formula; symmetry; system; method; remark; result; lab value
Ca2Pd(PO4)2; C2/m; holes; r2SCAN with spin–orbit coupling; The holes are so heavy that they may hop rather than move in bands, which the calculation assumes; "S at carrier concentration 1e+18 cm⁻³ and T = 600 K 800 μV K⁻¹; S at carrier concentration 1e+19 cm⁻³ and T = 600 K 602 μV K⁻¹; S at carrier concentration 1e+20 cm⁻³ and T = 600 K 403 μV K⁻¹; S at carrier concentration 1e+21 cm⁻³ and T = 600 K 199 μV K⁻¹"; -
monoclinic hafnia; P2_1/c; Ca on the Hf site neighboring Ca on the Hf site (CaHf–CaHf); DFT-HSE06; "the host may rearrange around Ca_Hf–Ca_Hf(0); shallow levels aren't counted"; highest stable charge state q_max 0 e; -
AgPb2MnCl8; P2/m; -; r2SCAN+U+rVV10; -; "average net Bader charge per Ag atom 0.78 e; average net Bader charge per Pb atom 1.36 e; average net Bader charge per Mn atom 1.51 e; average net Bader charge per Cl atom -0.63 e"; -
PtAsBr; P4_2/mmc; -; r2SCAN+rVV10; -; "unscreened Drude plasma frequency ħω_p 2.30 eV; smallest eigenvalue of the unscreened plasma frequency tensor 0.46 eV; lowest plasmon energy ħω_pl 18.18 eV; solar absorptivity of the opaque material 54 %; hyperbolic bandwidth 1.68 eV"; -
InGa2AlAs4; Pmm2; +2.4% biaxial strain in the (100) plane; SOGGA; -; lowest q = 0 optical phonon frequency ν_opt (minus sign if imaginary) 51.22 cm⁻¹; -
CuSiAsTe; R3m; -; PET-OMAD-S (machine-learned potential); without LO-TO splitting; highest optical phonon frequency at Γ 363 cm⁻¹; -
LiCeBrCl4; C2/m; -; r2SCAN+rVV10; -; "E_above_hull 92 meV/atom; atomisation energy per atom 3.91 eV per atom; mass per unit volume 3.28 g/cm^3"; -
C7H9FN2O2; P-1; -; r2SCAN+rVV10; -; "DOS effective mass md* of the conduction band 3.0 m₀; effective DOS Nc (T = 300 K) 1.3e+20 cm⁻³; energy difference between the first and second conduction bands 0.26 eV; effective mass of holes 13 m₀; hole density-of-states effective mass 10 m₀; Nv at room temperature 8.3e+20 cm⁻³"; -
Ba2IrZnO6; Fm-3m; under 12 GPa pressure; DFT-PBEsol; not the ground state; "electronic density of states near the Fermi level (within about 0.2 eV) 0.445 states/eV per atom; spin polarisation in the vicinity of the Fermi level 27.90 %; maximum local spin moment 0.997 μ_B"; -
BaF3; Pmmn; -; DFT-r2SCAN; -; "Pugh's ductility index (B/G) 3.40; longitudinal sound velocity 4.11 km s⁻¹; shear wave velocity 1.89 km s⁻¹; mean sound velocity vm 2.13 km s⁻¹; Debye temperature 248 K; κ_min 0.67 W m⁻¹ K⁻¹"; -
coloradoite (mercury telluride); -; -; PET-OMAD, harmonic, on a structure that the potential relaxed and DFT didn't; without LO-TO splitting; highest optical phonon frequency at Γ 109 cm⁻¹; HgTe (zinc blende, F-43m): highest zone-centre phonon 116 cm⁻¹ (film, 1.5 K, resonant Raman scattering)
Zr4InAlN2; P-6m2; -; DFT-r2SCAN; -; "electric field gradient (EFG) Vzz at indium nuclei -24.0 ×10²¹ V/m²; asymmetry parameter of the electric field gradient at In 0.00; magnitude of the In quadrupole coupling constant 448 MHz; max. NQR freq. (In) 74.7 MHz; electric field gradient (EFG) Vzz at aluminum nuclei -4.92 ×10²¹ V/m²; asymmetry parameter of the electric field gradient at Al 0.00"; -
Ca3NiP2; Pnma; -; DFT-r2SCAN; -; N(EF) 0.12 per eV per atom; -
K2Pd2UTe4; C2/m; -; r2SCAN+rVV10; -; "average Bader volume of K 21.8 Å3; average Bader volume of Pd 21.2 Å3; average Bader volume of U 21.8 Å3; average Bader volume of Te 39.7 Å3"; -
Rb2NiO2; I4/mmm; -; r2SCAN+U; -; "shear modulus 13 GPa; modulus of elasticity 34 GPa"; -
Rb3AuSn4; Pmmn; 119Sn Mössbauer spectrum; DFT-r2SCAN; -; average Mössbauer isomer shift (IS) referenced to CaSnO3 or SnO2 2.32 mm/s; -
Mn3Ru; Immm; double counting: fixed, bands: r2scan, kelvin: 600; r2SCAN+DMFT at 600 K with a fixed double counting; -; DMFT magnetic-ion character of the band-edge states (lesser of the two edge values, 0 if there is no gap or a broad band defines it) 0.00 %; -
Sb in place of Si at the interface of SiO2 on Si(110), graded model; -; 1.59×10¹⁴ per cm²; DFT-HSE06; "another sort of site lies lower; a nearly equal site gives another shift; includes band bending; an idealized interface; this method failed its lab check"; dopant-induced potential step at the SiO2/Si interface (positive when SiO2 bands rise relative to Si) -0.55 eV; -
Sr2AuBiO6; C2/m; -; MACE-MPA-0 (machine-learned potential); -; V/N 15.8 Å³/atom; -
(1 0 0) V6Mo surface; C2/m; film 17.8 angstroms in thickness; DFT-r2SCAN; -; electronic density of states near the Fermi level (within about 0.2 eV) 1.373 states/eV per atom; -
bismuth niobate; C2/c; -; DFT-HSE06; -; "computed max. energy gap near EF 3.698 eV; computed occupied-unoccupied gap 3.698 eV"; BiNbO4 (phase not stated): band gap 3.5 eV
Mg4WO5; I4/m; -; r2SCAN+U; -; "shear modulus 99 GPa; modulus of elasticity 250 GPa"; -
BaY3InSi2; Pmmm; -; DFT-r2SCAN; -; formation enthalpy -0.69 eV per atom; -
(1 1 0) Sr2IrN2 surface; I4/mmm; terminated by Sr2IrN2 over Sr2IrN2; DFT-r2SCAN; -; γ_surf 0.55 J m-2; -